Formula & Symmetry & measured & Method & Result \\
\hline
wurtzite CdSe & P63mc & linear thermal expansion coefficient 3.8 10⁻⁶/K (300 K) & r2SCAN+rVV10 & average linear thermal expansion coefficient at 300 K 3.2 ppm/K; average linear thermal expansion coefficient between 300 and 1000 K 3.5 ppm/K; full-QHA average linear expansion coefficient α at 300 K 3.3 ppm/K; Grüneisen parameter γ at 300 K 0.36; rate of pressure rise with temperature at constant volume at 300 K 0.51 MPa/K; relative volume increase due to zero-point motion 0.30 % of volume \\
monoclinic dysprosium oxide & No. 12 & Dy2O3 (Ia-3): linear thermal expansion coefficient 7.74 10⁻⁶/K; Dy2O3 (Mn2O3 type, Ia-3): Grüneisen parameter 1.214 (polycrystal, 298 K) & r²SCAN & average linear thermal expansion coefficient at 300 K 7.8 ppm/K; average linear thermal expansion coefficient between 300 and 1000 K 9.0 ppm/K; full-QHA average linear expansion coefficient α at 300 K 8.1 ppm/K; Grüneisen parameter γ at 300 K 1.47; rate of pressure rise with temperature at constant volume at 300 K 3.6 MPa/K; relative volume increase due to zero-point motion 0.62 % of volume \\
RhO2 & P42/mnm & - & r²SCAN & average linear thermal expansion coefficient at 300 K 3.9 ppm/K; average linear thermal expansion coefficient between 300 and 1000 K 5.3 ppm/K; full-QHA average linear expansion coefficient α at 300 K 4.0 ppm/K; electronic contribution to the CTE -0.2 ppm/K; Grüneisen parameter γ at 300 K 1.01; rate of pressure rise with temperature at constant volume at 300 K 2.9 MPa/K \\
scheelite-type barium tungstate & - & linear thermal expansion coefficient 5.1 10⁻⁶/K (single crystal, in the basal plane, 298.15 to 573.15 K) & r²SCAN & average linear thermal expansion coefficient at 300 K 11.5 ppm/K; full-QHA average linear expansion coefficient α at 300 K 12.2 ppm/K; Grüneisen parameter γ at 300 K 1.11; rate of pressure rise with temperature at constant volume at 300 K 2.1 MPa/K; relative volume increase due to zero-point motion 0.54 % of volume; volume V at T = 300 K 17.05 Å3/atom \\
half-Heusler MgCuBi & No. 216 & - & r²SCAN & average linear thermal expansion coefficient at 300 K 17.6 ppm/K; average linear thermal expansion coefficient between 300 and 1000 K 18.3 ppm/K; full-QHA average linear expansion coefficient α at 300 K 19.5 ppm/K; electronic contribution to the CTE 0.1 ppm/K; Grüneisen parameter γ at 300 K 1.79; rate of pressure rise with temperature at constant volume at 300 K 3.3 MPa/K \\
Fe2Al3Si & No. 227 & - & r²SCAN & average linear thermal expansion coefficient at 300 K 11.1 ppm/K; average linear thermal expansion coefficient between 300 and 1000 K 12.0 ppm/K; full-QHA average linear expansion coefficient α at 300 K 11.7 ppm/K; electronic contribution to the CTE -0.2 ppm/K; Grüneisen parameter γ at 300 K 1.52; rate of pressure rise with temperature at constant volume at 300 K 4.3 MPa/K \\
chalcopyrite copper gallium diselenide & - & linear thermal expansion coefficient 13 10⁻⁶/K (chalcopyrite, along a) & r²SCAN & average linear thermal expansion coefficient at 300 K 9.8 ppm/K; average linear thermal expansion coefficient between 300 and 1000 K 10.3 ppm/K; full-QHA average linear expansion coefficient α at 300 K 10.3 ppm/K; Grüneisen parameter γ at 300 K 1.12; rate of pressure rise with temperature at constant volume at 300 K 2.0 MPa/K; relative volume increase due to zero-point motion 0.45 % of volume \\
orthorhombic perovskite zinc metagermanate & - & - & r²SCAN & average linear thermal expansion coefficient at 300 K 8.2 ppm/K; average linear thermal expansion coefficient between 300 and 1000 K 9.8 ppm/K; full-QHA average linear expansion coefficient α at 300 K 8.5 ppm/K; Grüneisen parameter γ at 300 K 1.64; rate of pressure rise with temperature at constant volume at 300 K 5.5 MPa/K; relative volume increase due to zero-point motion 0.83 % of volume \\
HfGe & Fm-3m & - & r²SCAN & average linear thermal expansion coefficient at 300 K 7.7 ppm/K; average linear thermal expansion coefficient between 300 and 1000 K 8.0 ppm/K; full-QHA average linear expansion coefficient α at 300 K 7.9 ppm/K; Grüneisen parameter γ at 300 K 1.40; rate of pressure rise with temperature at constant volume at 300 K 2.8 MPa/K; relative volume increase due to zero-point motion 0.29 % of volume \\